First-principles data

We ran r2SCAN on Ca3CdO4 [Pmmm, orthorhombic] and found that its softest optical mode frequency at q = 0 (negative if unstable) is 110.5 cm⁻¹, its average electronic part of the relative permittivity is 3.930 and its long-wavelength index of refraction (isotropic average) is 1.982.
We ran PBEsol on Mg2GaPN4 [Pmn21] (+1.6% biaxial strain in the (001) plane) and found that its softest optical mode frequency at q = 0 (negative if unstable) is 147.5 cm⁻¹, its average electronic part of the relative permittivity is 4.794 and its long-wavelength index of refraction (isotropic average) is 2.189.
We ran HSE06 on ZrTiGe2O8 [Immm, orthorhombic] (at 2.5 GPa) and found that its softest optical mode frequency at q = 0 (negative if unstable) is 75.14 cm⁻¹.
We ran r2SCAN+D3(BJ) on Zr3S2Se4 [R3] (-2% uniaxial strain along [0001]) and found that its softest optical mode frequency at q = 0 (negative if unstable) is 66.74 cm⁻¹.
We ran PBEsol on La2NiCu [Amm2, orthorhombic] and found that its softest optical mode frequency at q = 0 (negative if unstable) is 70.56 cm⁻¹, its λe-ph is 1.072 and its mean free path le of conduction electrons at 300 K is 1.758 nm.
We ran HSE06 on Hf3Mn2Ag [P4/mmm, tetragonal] and found that its softest optical mode frequency at q = 0 (negative if unstable) is 72.55 cm⁻¹.
When YCu2Si [P63/mmc, hexagonal] is calculated with PET-MAD-S 1.6 (machine-learned potential), the softest optical mode frequency at q = 0 (negative if unstable) is 112.8 cm⁻¹.
When AlWO4 [Cmmm, orthorhombic] is calculated with PBEsol, the softest optical mode frequency at q = 0 (negative if unstable) is 146.7 cm⁻¹.
When Ca6MgCd3In2 [I4mm] (on the lattice of Ca6MgCd3Al2) is calculated with r2SCAN, the softest optical mode frequency at q = 0 (negative if unstable) is 31.10 cm⁻¹.
When Zr3Au2Cd [P4/mmm] is calculated with PET-OMat-S (machine-learned potential), the softest optical mode frequency at q = 0 (negative if unstable) is 54.46 cm⁻¹.
We ran r2SCAN on K2MgGeSe4 [I-42m] (+3.6% biaxial strain in the (110) plane, other dimensions held) and found that its softest optical mode frequency at q = 0 (negative if unstable) is 64.61 cm⁻¹, its average electronic part of the relative permittivity is 4.484 and its long-wavelength index of refraction (isotropic average) is 2.118.
We ran r2SCAN on c-Zr3N4 [I-43d] (+1% biaxial strain in the (110) plane, other dimensions held) and found that its softest optical mode frequency at q = 0 (negative if unstable) is 117.8 cm⁻¹.
We ran r2SCAN on SiGeO4 [P1, triclinic] (+0.5% biaxial strain in the (100) plane) and found that its softest optical mode frequency at q = 0 (negative if unstable) is 64.21 cm⁻¹, its average electronic part of the relative permittivity is 2.627 and its long-wavelength index of refraction (isotropic average) is 1.621.
We ran PBEsol on Zr4NbC4 [I4/m, tetragonal] and found that its softest optical mode frequency at q = 0 (negative if unstable) is 177.2 cm⁻¹.
We ran MACE-MPA-0 (machine-learned potential) on ZrNi2P2 [I4/mmm, tetragonal] and found that its softest optical mode frequency at q = 0 (negative if unstable) is 121.3 cm⁻¹.
When BaIr2Cu [R3m] (-3.6% biaxial strain in the (0001) plane) is calculated with PET-OMat-S (machine-learned potential), the softest optical mode frequency at q = 0 (negative if unstable) is 61.97 cm⁻¹.
We ran PET-OMat-S (machine-learned potential) on NbWSi [Pnma, orthorhombic] and found that its softest optical mode frequency at q = 0 (negative if unstable) is 78.06 cm⁻¹.
We ran rVV10 on AsOF [P-1, triclinic] and found that its softest optical mode frequency at q = 0 (negative if unstable) is 90.41 cm⁻¹.
We ran HISS on ZnMoO4 [C2/c] and found that its softest optical mode frequency at q = 0 (negative if unstable) is -65.64 cm⁻¹.
When TaNb2Si3C6 [P3m1] is calculated with PBEsol, the softest optical mode frequency at q = 0 (negative if unstable) is 46.03 cm⁻¹, the ρab (phonon-limited, 300 K) is 74.02 uOhm cm, the phonon contribution to the c-axis resistivity at 300 K is 378.3 uOhm cm, the λe-ph is 0.547 and the mean free path le of conduction electrons at 300 K is 2.833 nm.
We ran PBEsol on YOF [F-43m] (on the lattice of LaOF) and found that its softest optical mode frequency at q = 0 (negative if unstable) is 106.8 cm⁻¹.
We ran r2SCAN on W4CuAgAl6 [C2/m, monoclinic] and found that its softest optical mode frequency at q = 0 (negative if unstable) is 11.09 cm⁻¹.
When In2Ga3As4Sb [Cm, monoclinic] is calculated with r2SCAN, the softest optical mode frequency at q = 0 (negative if unstable) is 50.98 cm⁻¹.
When In4S2Te3Se [P1, triclinic] (-1% biaxial strain in the (010) plane) is calculated with HSE06, the softest optical mode frequency at q = 0 (negative if unstable) is 35.12 cm⁻¹.
When Ruddlesden–Popper Sr3Ti2O7 [I4/mmm, tetragonal] (-0.8% biaxial strain in the (001) plane) is calculated with PBEsol, the softest optical mode frequency at q = 0 (negative if unstable) is 89.19 cm⁻¹, the average electronic part of the relative permittivity is 5.450, the long-wavelength index of refraction (isotropic average) is 2.335 and the signed birefringence (nε − nω) is -0.069. Measurements on unstrained Sr3Ti2O7 (I4/mmm) find an electronic permittivity of 4.7 (powder, infrared reflectivity fit).
When BeZn3Te4 [I-42m, tetragonal] (+2% biaxial strain in the (001) plane) is calculated with r2SCAN, the softest optical mode frequency at q = 0 (negative if unstable) is 64.98 cm⁻¹, the average electronic part of the relative permittivity is 7.630, the long-wavelength index of refraction (isotropic average) is 2.762 and the signed birefringence (nε − nω) is -0.052.
We ran HSE06 on Ti2AgAl3 [Cmmm, orthorhombic] (+1.5% biaxial strain in the (010) plane) and found that its softest optical mode frequency at q = 0 (negative if unstable) is 110.2 cm⁻¹.
We ran r2SCAN on ScZn3AlO6 [R3m, rhombohedral] and found that its softest optical mode frequency at q = 0 (negative if unstable) is 62.21 cm⁻¹, its average lattice thermal conductivity at 300 K is 21.22 W m⁻¹ K⁻¹, its lattice contribution to the thermal conductivity normal to the c axis at 300 K is 27.11 W m⁻¹ K⁻¹ and its direction-averaged lattice contribution to the thermal conductivity at 300 K with every element isotopically pure is 22.27 W m⁻¹ K⁻¹.
When LiHf3O6 [Cm] is calculated with MACE-MPA-0 (machine-learned potential), the softest optical mode frequency at q = 0 (negative if unstable) is 76.49 cm⁻¹.
We ran PBEsol on Y4Li4Se3STe4 [Pm, monoclinic] and found that its softest optical mode frequency at q = 0 (negative if unstable) is 47.38 cm⁻¹.
We ran PET-OMAD-S (machine-learned potential) on CaLiSn [I4/mmm] and found that its softest optical mode frequency at q = 0 (negative if unstable) is 69.87 cm⁻¹.
When Mg4SnSe2Te3 [R3m, rhombohedral] is calculated with BEEF-vdW, the softest optical mode frequency at q = 0 (negative if unstable) is 44.04 cm⁻¹.